| Crystal | Symmetry | System | Functional | Remark | Highest-frequency Γ mode without LO–TO splitting [cm⁻¹] | measured |
|---|---|---|---|---|---|---|
| ordered Mg0.8Zn0.2S | R3m | - | r2SCAN meta-GGA | without LO-TO splitting | 419 | - |
| BaYSe2F | P4/mmm | - | r2SCAN+D3(BJ) | without LO-TO splitting | 439 | - |
| MgPd2F8 (magnesium palladium fluoride) | C2/m | - | r2SCAN meta-GGA | without LO-TO splitting | 611 | - |
| ordered InP0.8Sb0.2 | Imm2 | (100) biaxial strain, ε = -3.6% | GGA-PBEsol | without LO-TO splitting | 348 | - |
| LaCu3S3 (lanthanum copper sulfide) | P-31m | - | HSE06 hybrid DFT | without LO-TO splitting | 319 | - |
| hexagonal Gd2O3 | P-3m1 | +3.38% [1-100]/[0001] shear strain | HSE06 hybrid DFT | without LO-TO splitting | 484 | unstrained Gd2O3 (Ia-3): highest zone-centre phonon 569 cm⁻¹ (powder, Raman) |
| CaCuO2 (calcium copper oxide) | P4/mmm | - | rev-vdW-DF2 | without LO-TO splitting | 592 | CaCuO2 (infinite-layer, P4/mmm): highest zone-centre phonon 573 cm⁻¹ (film, 300 K, infrared reflectivity) |
| Pb3Mg3(TeO6)(PO4)2 | P321 | - | r2SCAN meta-GGA | without LO-TO splitting | 1052 | - |
| Gd3NiAl3Ge2 (gadolinium nickel aluminum germanide) | P-62m | - | MACE-MPA-0 (machine-learned potential) | without LO-TO splitting | 301 | - |
| AuScS2 (gold scandium sulfide) | R-3m | - | GGA-PBEsol | without LO-TO splitting | 419 | - |
| Nb-Ni compound NbNi | P4/mmm | - | HSE06 hybrid DFT | without LO-TO splitting | 236 | - |
| Mg2CdZnTe4 | Pmm2 | - | GGA-PBEsol | without LO-TO splitting | 264 | - |
| Hf2RhCu3 | P4mm | - | r2SCAN meta-GGA | without LO-TO splitting | 205 | - |
| Sc2NiAl | P4/mmm | - | r2SCAN meta-GGA | without LO-TO splitting | 287 | - |
| laitakarite (Bi4Se3) | R-3m | +3% biaxial strain in the (0001) plane, other dimensions held | rVV10 | without LO-TO splitting | 143 | - |
| V-Al compound VAl3 | Pm-3m | 12 GPa | MACE-MPA-0 (machine-learned potential) | without LO-TO splitting | 390 | - |